Crystal & Space group & Case & Theory & Remark & Result & lab value \\
\hline
monoclinic CsGaS$_{3}$ & Cc, monoclinic & - & DFT (r2SCAN) & - & density ρ 3.26 g/cm^3; energy relative to competing phases 10 meV atom⁻¹; cohesive energy per atom 3.48 eV/atom & - \\
Th2In & I4/mcm & - & DFT (r2SCAN) & - & density ρ 10.39 g/cm^3; energy relative to competing phases 8 meV atom⁻¹; cohesive energy per atom 5.04 eV/atom; DOS(E$_{F}$) 0.81 per eV per atom & - \\
tetragonal Au$_{3}$Cd$_{5}$ & I4/mcm, tetragonal & - & r2SCAN+rVV10 & - & enthalpy of formation -0.2 eV/atom & - \\
orthorhombic RuIrO$_{4}$ & Cmmm, orthorhombic & - & DFT (r2SCAN) & the magnetic order is undecided & magnetic moment per atom 0.0 μ_B/atom & - \\
orthorhombic RbAuTe & Pmma, orthorhombic & - & r2SCAN, of the electrons alone, at long wavelengths & - & optical birefringence 0.978 & - \\
BeGa2S4 & P-42m & - & HSEsol & - & calculated minimum direct band gap 3.39 eV; density ρ 3.54 g/cm^3; energy relative to competing phases 11 meV atom⁻¹ & - \\
cubic niobium dihydride & Fm$\bar{3}$m, cubic & in the VH$_{2}$ lattice & DFT-PBEsol & - & room-temperature resistivity 6 uOhm cm & - \\
trigonal BeZnSe$_{2}$ & P3m1, trigonal & - & DFT-PBE & - & lowest optical phonon frequency at Γ (imaginary shown as negative) 71.74 1/cm & - \\
B1 titanium carbide & - & at a pressure of 3 GPa & DFT (r2SCAN) & - & near-Fermi-level density of states (DOS, window half-width ≈ 0.2 eV) 0.129 states/eV per atom; direction-averaged Drude plasma frequency 3.821 eV; orientation-averaged ρλ product 23.30 10⁻¹⁶ Ω m² & - \\
Au2InBi & P-6m2 & - & DFT (r2SCAN) & - & G 19 GPa; Young's modulus 54 GPa & - \\
rhombohedral CoMn$_{2}$WO$_{6}$ & R3, rhombohedral & - & r2SCAN+U & - & density ρ 6.61 g/cm^3; energy relative to competing phases 26 meV atom⁻¹ & - \\
trigonal La$_{2}$CBr$_{2}$ & P$\bar{3}$m1, trigonal & - & r2SCAN+rVV10 & - & energy of exfoliation 13.2 meV Å⁻² & - \\
trigonal AlBN$_{2}$ & P3m1, trigonal & -1.5% uniaxial strain parallel to [1$\bar{1}$00] & DFT-PBEsol & - & a-axis lattice constant 2.822 Å; c-axis length 4.672 Å; density ρ 3.357 g/cm^3; nearest-neighbor distance averaged over all atoms 1.631 Å; shortest N–neighbor distance in the first coordination shell 1.518 Å; largest N–ligand distance in the first coordination shell 1.889 Å & - \\
B2 ScIr & Pm-3m & (111) surface & DFT-PBE & - & surface formation energy 2.1 J/m2 & - \\
tetragonal Zr$_{2}$Ge$_{2}$SbTe & P4/nmm, tetragonal & - & DFT (r2SCAN) & - & V/N 22 Å³/atom & - \\
zincblende aluminum phosphide & F$\bar{4}$3m, cubic & +2% uniaxial strain parallel to [111] & DFT (LDA) & - & calculated min. direct gap 2.838 eV & unstrained AlP (zincblende, F-43m): smallest direct gap 3.62 eV (298 K) \\
tetragonal B$_{3}$N$_{2}$As & I$\bar{4}$m2, tetragonal & -2% uniaxial strain parallel to [100] & DFT-PBEsol & - & calculated min. direct gap 0.543 eV & - \\
orthorhombic ordered Rb$_{0.5}$K$_{0.5}$Te & Pmc2$_{1}$, orthorhombic & - & r2SCAN+rVV10 & - & density ρ 4.29 g/cm^3; energy relative to competing phases 2 meV atom⁻¹; cohesive energy per atom 2.71 eV/atom & - \\
AgCrTe2 & R3m & +2% biaxial strain in the (0001) plane & revPBE+U & - & largest single-site spin moment (m$_{max}$) 3.674 μB & - \\
monoclinic TiGeTe$_{6}$ & C2/m, monoclinic & - & r2SCAN+rVV10 & - & density ρ 6.08 g/cm^3; energy relative to competing phases 63 meV atom⁻¹; cohesive energy per atom 3.28 eV/atom; DOS(E$_{F}$) 0.28 per eV per atom & TiGeTe6 (monoclinic): density 6.39 g/cm³ (single crystal, 113 K, X-ray density) \\
MgZn3O4 & Pm-3m & - & DFT (r2SCAN) & - & bulk modulus 186 GPa & - \\
orthorhombic In$_{3}$PAsSb & Imm2, orthorhombic & - & DFT-PBEsol & - & lowest optical phonon frequency at Γ (imaginary shown as negative) 38.54 1/cm & - \\
NaAlSi & P4/nmm & at 2 GPa & DFT-PBEsol & - & a-axis lattice constant 4.056 Å; c-axis length 7.154 Å; density ρ 2.203 g/cm^3; nearest-neighbor distance averaged over all atoms 2.700 Å; shortest Al–neighbor distance in the first coordination shell 2.541 Å; largest Al–ligand distance in the first coordination shell 2.541 Å & NaAlSi (tetragonal anti-PbFCl type, P4/nmm) at ambient pressure: a = 4.125, c = 7.368 Å (single crystal, single-crystal X-ray diffraction) \\
galena (lead sulfide) & - & initial structure: rock salt & DFT (LDA) & - & longitudinal wave velocity of the polycrystalline aggregate 3.793 km s⁻¹; polycrystalline transverse sound velocity 2.105 km s⁻¹; Θ$_{D}$ (elastic) 238.5 K & longitudinal speed of sound 3460 m/s (NaCl type), transverse speed of sound 1910 m/s (NaCl type), Debye temperature 227 K (200 K, calorimetric) \\